Calculated properties

[DFT-r2SCAN] La₅Rh₃ (Pnma, #62): bulk modulus = 29 GPa
[DFT-r2SCAN] ordered Ba₁.₅Sr₀.₅NF (R3m, #160): bulk modulus = 54 GPa
[r2SCAN+rVV10] SrGaAlTe₄ (P4/nbm, #125): bulk modulus = 29 GPa
[r2SCAN+D3] CeVO4 (I41/amd): bulk modulus = 111 GPa [experimental value: bulk modulus = 112 GPa (powder, high-pressure XRD)]
[DFT-r2SCAN] La₉Cr₂Ti₄N₁₈ (C2/m, #12): bulk modulus = 148 GPa
[r2SCAN+rVV10] Na₂AgIn₃ (Cm, #8): bulk modulus = 33 GPa
[DFT-r2SCAN] YRuGe (Pnma): bulk modulus = 132 GPa
[DFT-r2SCAN] Cd₂ZnPuO₆ (R3, #146): bulk modulus = 138 GPa
[r2SCAN+rVV10] Sr₄GaAs₄ (P4₂/nmc, #137): bulk modulus = 47 GPa
[DFT-HSE06] Hf2Nb3Pt (R-3m): bulk modulus = 176 GPa
[DFT-PBEsol] Ag₂ZnTiTe₄ (I4̄, #82): bulk modulus = 50 GPa
[DFT-r2SCAN] V₄InC₂As (P6̄m2, #187): bulk modulus = 160 GPa
[vdW-DF2] Cs₂AuI (R3̄m, #166): bulk modulus = 10 GPa
[r2SCAN+rVV10] Tl4NpO5 (I4/m): bulk modulus = 46 GPa
[DFT-r2SCAN] CsAsTeO6 (P312): bulk modulus = 63 GPa
[DFT-r2SCAN] PdAs2 (C2/c): bulk modulus = 89 GPa